Calculations on P63/mmc Zn(0001) on Pnma InSbS3(001) with r2SCAN+rVV10 with HSE06 band edges (remark: this method failed a lab check: a barrier's change between two metals on one substrate) yield an electron barrier of -0.04 eV and a hole barrier of 2.19 eV.

Calculations on KMnPO4 [P-1] with r2SCAN+U yield an electron effective mass of 0.54 m_e.

Calculations on AgLiF2 [#12] with r²SCAN yield an electron density of states mass of 1.2 m_e, an effective density of conduction states at 300 K of 3.3e+19 per cm³, a hole mass of 2.0 m_e, a hole density of states mass of 6.3 m_e, an effective density of valence states at 300 K of 4e+20 per cm³ and a distance to the next valence band of 1.05 eV.

With r²SCAN, we obtain for CuNi12Co3 [#123] a volume of 11 Å³/atom.

Calculations on AlLa5Te4 [#87] with HSE yield a theoretical band gap with spin-orbit coupling of 0.00 eV.

Calculations on zircon-type TbPO4 with HSEsol yield a volume of 12 Å³/atom. In the lab, it shows a volume of 12.18 Å³/atom (diffraction).

Calculations on TiY4O4Se4 [#12] with r2SCAN with spin–orbit coupling (remark: The undoped crystal's own electrons and holes change the coefficient by 10 μV/K or more up to 10¹⁸ per cm³ at 600 K and up to 10²⁰ at 900 K, and the second set's often at heavier doping and lower temperature too. Those values, of which some even have their sign reversed, hang on the gap, and on giving electrons and holes the same relaxation time. r2SCAN usually makes a gap too narrow. HSE06 gives these bands a gap of 1.18 eV) yield a undoped conductivity over relaxation time (third, 300 K) of 2e-06 ×10¹⁸ per Ω m s, a undoped conductivity over relaxation time (third, 600 K) of 0.0029 ×10¹⁸ per Ω m s and a undoped conductivity over relaxation time (third, 900 K) of 0.034 ×10¹⁸ per Ω m s.

With r²SCAN, we obtain for 15R-ZnS [R3m] (+3% biaxial strain in the (0001) plane) a strain normal to the (0001) plane of -1.771 %.

Calculations on Ca4LaO10B3 [#8] with GGA-PBEsol yield an isotropic shear modulus of 39.2 GPa, an isotropic Young's modulus of 104 GPa, an isotropic Poisson's ratio of 0.327, an elastic constant C11 of 154 GPa, an elastic constant C12 of 67.2 GPa and an elastic constant C13 of 82.7 GPa.

Calculations on La2ZnPtO6 [R-3] with r²SCAN yield a rms displacement at 298 K (La, c) of 0.087 Å, a rms displacement at 298 K (La, perpendicular to c) of 0.080 Å, a rms displacement at 298 K (Zn, c) of 0.075 Å, a rms displacement at 298 K (Zn, perpendicular to c) of 0.073 Å, a rms displacement at 298 K (Pt, c) of 0.058 Å and a rms displacement at 298 K (Pt, perpendicular to c) of 0.055 Å.

Calculations on VWMn2 [P4/mmm] with r²SCAN yield a plasma frequency of 5.18 eV, a rms Fermi velocity of 4.18 ×10⁵ m/s, a resistivity times mean free path of 8.32 ×10⁻¹⁶ Ω m², a lowest plasma frequency of 4.82 eV, a highest plasma frequency of 5.35 eV and a resistivity times mean free path along best axis of 7.73 ×10⁻¹⁶ Ω m².

With r²SCAN, we obtain for MgCoCrS4 [Imma] a mean Bader basin volume (Mg) of 6.3 Å³, a mean Bader basin volume (Co) of 9.6 Å³, a mean Bader basin volume (Cr) of 9.7 Å³ and a mean Bader basin volume (S) of 24.6 Å³.